Cr3 Mg1 O24 S6 [P1, triclinic] by r²SCAN+U shifted to the HSE06 gap => n (λ = 589 nm, E at 29° to c) 1.42, refractive index at 589 nm in a direction 44° from the b axis 1.55, RI at 589 nm (vibration direction 52° from a) 1.68
Br2 Cl1 Ge1 Tl1 [Cm, monoclinic] by r²SCAN+rVV10 shifted to the HSE06 gap => refractive index n for 589 nm light polarised normal to (001) 2.39, na(589 nm) 2.76, refractive index at 589 nm for light polarized along b 2.77
yttrium(III) telluride [P21/m, monoclinic] by r²SCAN+rVV10 shifted to the HSE06 gap => RI at 589 nm (vibration direction 33° from a) 3.36, n (λ = 589 nm, E at 45° to c) 3.51, refractive index at 589 nm for light polarized along b 3.76
cesium thallium nickel bromide CsTlNiBr6 [P312, trigonal] by r²SCAN+U+rVV10 shifted to the HSE06 gap => refractive index at 589 nm (E ⊥ c) 2.08, refractive index along the c axis at 589 nm 1.96
Sr2Zn2O2TeS [P3m1] by r²SCAN shifted to the HSE06 gap + SOC => refractive index at 589 nm (E ⊥ c) 2.40, refractive index along the c axis at 589 nm 2.19
Cs1 F1 Rb2 Te1 [P4/mmm, tetragonal] by r²SCAN+rVV10 shifted to the HSE06 gap => refractive index at 589 nm (E ⊥ c) 2.04, refractive index along the c axis at 589 nm 2.05
sodium dysprosium erbium selenide Na4Dy3ErSe8 [R-3m, rhombohedral] by r²SCAN+rVV10 shifted to the HSE06 gap => refractive index at 589 nm (E ⊥ c) 2.59, refractive index along the c axis at 589 nm 2.41
As1 Ba4 O1 Sb1 [Cmcm, orthorhombic] by r²SCAN+rVV10 shifted to the HSE06 gap => na(589 nm) 3.20, refractive index at 589 nm for light polarized along b 3.50, refractive index along the c axis at 589 nm 3.20
barium palladium phosphide Ba4PdP2 [I-42d, tetragonal] by r²SCAN+rVV10 shifted to the HSE06 gap => refractive index at 589 nm (E ⊥ c) 4.22, refractive index along the c axis at 589 nm 3.60
C2H3K2O5P [P21/c, monoclinic] by r²SCAN+rVV10 shifted to the HSE06 gap => n (λ = 589 nm, E at 26° to c) 1.55, refractive index at 589 nm for light polarized along b 1.60, RI at 589 nm (vibration direction 19° from a) 1.61
yttrium osmium iodide Y6OsI10 [P-1, triclinic] by r²SCAN+rVV10 shifted to the HSE06 gap => refractive index at 589 nm in a direction 29° from the b axis 2.54, RI at 589 nm (vibration direction 41° from a) 2.82, n (λ = 589 nm, E at 18° to c) 2.91
C6H14F4N2O2Zr [P-1, triclinic] by r²SCAN+rVV10 shifted to the HSE06 gap => refractive index at 589 nm in a direction 57° from the b axis 1.58, n (λ = 589 nm, E at 31° to c) 1.61, refractive index at 589 nm in a direction 43° from the b axis 1.65
Cs3BaMg2F9 [P-3m1] by r²SCAN shifted to the HSE06 gap => refractive index at 589 nm (E ⊥ c) 1.53, refractive index along the c axis at 589 nm 1.54
Ni(HSeO3)2·4H2O [C2/c, monoclinic] by r²SCAN+U+rVV10 shifted to the HSE06 gap => refractive index at 589 nm for light polarized along b 1.61, RI at 589 nm (vibration direction 23° from a) 1.66, n (λ = 589 nm, E at 14° to c) 1.70
defect chalcopyrite cadmium gallium telluride by r²SCAN+rVV10 shifted to the HSE06 gap => refractive index at 589 nm (E ⊥ c) 3.47, refractive index along the c axis at 589 nm 3.48 [measured: refractive index = 3 (spectroscopic ellipsometry)]
calcium lead iron chloride Ca2PbFeCl8 [P2/m, monoclinic] by r²SCAN+U+rVV10 shifted to the HSE06 gap => RI at 589 nm (vibration direction 39° from a) 1.83, n (λ = 589 nm, E at 38° to c) 1.86, refractive index at 589 nm for light polarized along b 1.91